First-principles data

Crystal  Symmetry  System  Functional  Remark  Result  observed
SrCaTe$_{2}$  R$\bar{3}$m  mobile holes (h⁺)  HSE06 + SOC  -  maximum power factor divided by relaxation time at 300 K 5.2 ×10¹⁰ W/(m K² s); maximum power factor divided by relaxation time at 600 K 14 ×10¹⁰ W/(m K² s); maximum power factor divided by relaxation time at 900 K 24 ×10¹⁰ W/(m K² s)  -
NiRh$_{2}$Te$_{2}$  Ibam  -  HSE06  -  calculated bandgap 0.00 eV  -
C$_{15}$H$_{12}$ClN$_{3}$O  P$\bar{1}$  -  r2SCAN+rVV10  -  atomic volume 9.6 Å³ per atom  -
Ca2Au2In3  C2/m  -  r2SCAN  -  Ca 3d projected DOS at the Fermi level (states/eV per Ca atom) 0.46; Au 5d projected DOS at the Fermi level (states/eV per Au atom) 0.093; In 5s projected DOS at the Fermi level (states/eV per In atom) 0.072; In 5p projected DOS at the Fermi level (states/eV per In atom) 0.53  -
PbCu$_{2}$O$_{2}$  C2/c  temperature: 300  Boltzmann equation in PET-MAD, on a structure that the potential relaxed and DFT didn't  -  relative coherence contribution to the lattice thermal conductivity at 300 K (BTE, machine-learned potential) 4.88 %; fractional four-phonon scattering rate Γ$_{4}$/Γ$_{tot}$ of heat-carrying phonons at 300 K from the Boltzmann transport equation (BTE) using an ML interatomic potential 18.6 %; Λ$_{50}$ at 300 K (phonon BTE, MLIP) 19.5 nm; BTE-calculated a-axis lattice thermal conductivity κ$_{L}$ at T = 300 K using a machine learning potential (MLP) 2.67 W/m-K; phononic thermal conductivity κ$_{ph}$ parallel to the crystallographic b axis at 300 K from the BTE with a machine learning potential (MLP) 2.91 W/m-K; phonon thermal conductivity along the c axis at 300 K from the BTE with an ML potential 3.37 W/m-K  -
TlCdZnCl$_{5}$  C2/c  -  r2SCAN+rVV10  -  E_above_hull 26 meV per atom; E$_{coh}$ 2.86 eV per atom; density 4.34 g/cm^3; formation energy per atom including spin-orbit coupling -1.346 eV per atom  -
carbon ditelluride (CTe$_{2}$)  Pbcn  external pressure of 2 GPa  HISS  doubtful: it includes the strain energy of another functional's geometry  relative enthalpy ΔH vs. the P42/mnm polymorph -29.48 meV per atom  -
1T-TiS2  P-3m1  interstitial Li, in the growth that favours it most  r2SCAN+rVV10 with HSE06 band edges  -  defect formation energy with E$_{F}$ halfway between the VBM and CBM -0.20 eV  -
BaSrTe$_{2}$  P4/mmm  (110) surface plane, 17.0 Å slab  LDA  doubtful: it includes the strain energy of another functional's geometry  surface formation energy 0.36 J m-2  -
ZrMnGaC  P-6m2  -  PBEsol  -  density 7.011 g/cm^3; average nearest-neighbor distance ⟨d$_{NN}$⟩ 2.248 Å; unit-cell parameter a 3.111 Å; c 12.88 Å; Zr-site bond length averaged over the 3 nearest neighbours 2.266 Å  -
Ag$_{2}$Al$_{2}$STe$_{3}$  P1  -  TASK  -  calculated bandgap 2.59 eV  -
ZnGa2STe2Se  P1  -  PBEsol  -  lowest zone-center optical phonon frequency (negative if imaginary) 63.59 cm^-1  -
RuPdZnGa  F$\bar{4}$3m  -  PBEsol  without LO-TO splitting  highest-frequency Γ mode without LO–TO splitting 215 cm^-1  -
rosiaite-type lead metaantimonate  -  -  r2SCAN shifted to the HSE06 gap  -  n$_{∞}$ 1.99; high-frequency relative permittivity 3.95; refractive index at 589 nm 2.04; Δn(λ → ∞) 0.005; 589 nm birefringence 0.003; ν$_{d}$ 26  refractive index 1.92 (at 589 nm, along c, immersion in Cargille liquids)
Mg3Nb2O8  C2/m  -  r2SCAN  -  phonon cut-off frequency ν$_{max}$ 886 cm^-1; zone-center wavenumber ν$_{LO}$ of the highest longitudinal mode 881 cm^-1; arithmetic mean of the phonon frequencies 395 cm^-1; Debye temperature Θ$_{D}$ based on the mean phonon frequency ⟨ω⟩ 758 K; largest gap in the vibrational density of states (VDOS) 93 cm^-1; ZPE 73.4 meV per atom  -
wurtzite aluminium arsenide  -  -2.4% strain applied along the [0001] axis  PBEsol  -  lowest zone-center optical phonon frequency (negative if imaginary) 62.62 cm^-1; κ$_{l}$,avg (300 K) 55.46 W/m-K; in-plane (⊥ c) lattice thermal conductivity at 300 K 56.39 W/m-K; phonon thermal conductivity along the c-axis at 300 K 53.60 W/m-K; κ$_{l}$,avg (300 K, no isotope scattering) 55.46 W/m-K  unstrained AlAs (F-43m): thermal conductivity 84 W/(m K) (bulk, approximate value), thermal conductivity 0.91 W/(cm K); unstrained AlAs (sphalerite, F-43m): thermal conductivity 84 W/(m K) (300 K)